Calculated properties

Calculations on K2LiAlP2 in Ibam (at 300 K) with r2SCAN yield a single-grain lattice thermal conductivity κ<sub>l</sub> (a axis, 100 nm grain) of 3.1 W/m·K, a lattice thermal conductivity along the b axis within a single 100 nm grain of 1.4 W/m·K and an intragrain lattice thermal conductivity along c for a grain size of 100 nm of 4.4 W/m·K.
Calculations on Mn<sub>3</sub>Zn<sub>11</sub> in Cmmm with r2SCAN yield an average volume per atom of 14 Å³ per atom.
With MACE-MPA-0 (machine-learned potential), we obtain for Ga<sub>2</sub>NSb in Pmc2<sub>1</sub> (remark: doubtful: it relaxed to a cell whose proportions differ from the given one's by over 8%) a frequency of the lowest Γ-point optical mode (negative values denote imaginary frequencies) of 46.12 cm-1.
Calculations on Cs<sub>2</sub>PbO<sub>3</sub> in Cmcm with r2SCAN yield a hole effective mass along the c axis of 2.8 mₑ, an effective mass of holes in the b direction of 23 mₑ and a m<sub>h</sub>* along a of 24 mₑ.
Calculations on EuIn<sub>2</sub>As<sub>2</sub> in P6<sub>3</sub>/mmc with r²SCAN+D4 yield a net magnetization of 1.4 μB/atom. Measurements on it find a saturation moment per atom of 1.38 μB (single crystal, in a saturating field, 2 K, magnetization isotherm).
With r²SCAN+rVV10, we obtain for I4/mmm Pt2Si(100) on an I-42m Cu2ZnGeS4(110) substrate (remark: this method failed a lab check: work of separation) a work of separation W<sub>sep</sub> of 1.25 J m⁻².
Calculations on V<sub>Zn</sub> in BaLa<sub>2</sub>ZnO<sub>5</sub> in I4/mcm with r²SCAN with HSE06 band edges (remark: further charges may be stable) yield a (+2/0) charge transition level above the VBM of 0.81 eV, a (+2/0) charge transition level below the CBM of 3.84 eV, a (0/-2) charge transition level above the VBM of 0.99 eV and a (0/-2) charge transition level below the CBM of 3.67 eV.
With r²SCAN+rVV10 shifted to the HSE06 gap, we obtain for C<sub>2</sub>H<sub>9</sub>N<sub>9</sub>O in P-1 a refractive index n (λ → ∞) of 1.68, an ε<sub>inf</sub> of 2.83, a refractive index at a wavelength of 589 nm of 1.71, a birefringence Δn at long wavelengths of 0.172, an optical birefringence at 589 nm of 0.186 and a ν<sub>d</sub> of 45.
Calculations on CuAlSnS<sub>4</sub> in I-4 (lattice fixed to that of CuAlSnSe<sub>4</sub>) with HSE06 yield a theoretical energy gap of 2.3 eV.
Calculations on SnBi in C2/m with r²SCAN+rVV10 yield a V<sub>zz</sub> at the Sn nucleus of 2.47 ×10²¹ V/m², a η<sub>Q</sub>(Sn) of 0.57, a V<sub>zz</sub> at the Bi nucleus of 9.61 ×10²¹ V/m², a η<sub>Q</sub>(Bi) of 0.36, an abs(C<sub>Q</sub>) for Bi of 98.0 MHz and a maximum bismuth nuclear quadrupole resonance (NQR) frequency of 16.2 MHz.
With r²SCAN+rVV10, we obtain for rhombohedral Al<sub>2</sub>O<sub>3</sub>(0001) grown on Rh(111) (remark: this method missed its lab check) a high-frequency relative permittivity ε<sub>∞</sub> of the film normal to the interface of 3.09.
With r2SCAN, we obtain for La6MgIn5 in Cmmm a Bader partial charge averaged over La sites of 1.15 e, a Bader partial charge averaged over Mg sites of -0.05 e and a Bader partial charge averaged over In sites of -1.36 e.
With r2SCAN, we obtain for BaCuZn4 in C2/m a Bader volume averaged over Ba sites of 27.6 Å³, a Bader volume averaged over Cu sites of 17.6 Å³ and a Bader volume averaged over Zn sites of 19.2 Å³.
With HSE06, we obtain for AgCrF<sub>4</sub> in P2<sub>1</sub>/c a theoretical smallest direct band-gap energy E<sub>g</sub>,dir of 3.51 eV.
With r²SCAN+rVV10, we obtain for ordered Hg<sub>0.25</sub>Cd<sub>0.75</sub>Te (110) in I-42m (terminated by HgCdTe<sub>2</sub> over Cd<sub>2</sub>Te<sub>2</sub>, from the bulk band edges) a surface electron affinity of 4.7 eV.
With r2SCAN, we obtain for MnCo<sub>2</sub>Si<sub>3</sub> (131) in Cmmm a work function Φ of 4.8 eV.
With r²SCAN+rVV10, we obtain for C<sub>13</sub>H<sub>8</sub>BrNOS in P2<sub>1</sub> a second-order elastic constant C<sub>44</sub> of 4.7 GPa, a second-order elastic constant C<sub>55</sub> of 11.0 GPa, a second-order elastic constant C<sub>66</sub> of 2.8 GPa, a second-order elastic constant C<sub>15</sub> of 0.6 GPa, a second-order elastic constant C<sub>25</sub> of 0.4 GPa and a second-order elastic constant C<sub>35</sub> of 2.8 GPa.
Calculations on zircon-type LuVO<sub>4</sub> in I4<sub>1</sub>/amd (-0.5% uniaxial deformation along [110]) with SevenNet-0 (machine-learned potential) yield a strain energy of 0.081 meV/atom and a tension-positive uniaxial stress of -0.386 GPa.
With r2SCAN, we obtain for cubic ZnIn<sub>2</sub>S<sub>4</sub> a m<sub>e</sub>* of 0.16 mₑ.
Calculations on Rh<sub>5</sub>PtZn<sub>6</sub> in Cmmm with r2SCAN yield a Bader volume averaged over Rh sites of 16.1 Å³, a Bader volume averaged over Pt sites of 18.3 Å³ and a Bader volume averaged over Zn sites of 10.3 Å³.
With r²SCAN with HSE06 band edges, we obtain for H<sub>i</sub> in Zn<sub>3</sub>TeS<sub>2</sub> in Cc (under the most favorable growth conditions for the defect) an energy of formation for net charge +1 with the electron chemical potential at the VBM of 0.68 eV and an energy of formation for net charge -1 with the electron chemical potential at the VBM of 3.64 eV.
Calculations on Ca3Ga3NbSi2O14 in P321 with r2SCAN yield an energy above the convex hull of 10 meV/atom, an atomisation energy per atom of 5.93 eV/atom and a crystallographic density D<sub>x</sub> of 4.13 g/cm3. Experimentally, Ca3Ga3NbSi2O14 (P321) has a density of 4.15 g/cm³ (langasite type, single crystal, 298 K).
Calculations on Pb<sub>Ag</sub> in PtAg in Pmmn (sublattice concentration 1/16) with PBEsol yield a substitution energy of 0.3 eV.
Calculations on ZrSeS<sub>2</sub> in P2<sub>1</sub>/m with r²SCAN+rVV10 yield a square root of the per-axis mean-square displacement (MSD) of Zr at 0 K of 0.036 Å, a square root of the per-axis mean-square displacement (MSD) of Se at 0 K of 0.039 Å and a square root of the per-axis mean-square displacement (MSD) of S at 0 K of 0.055 Å.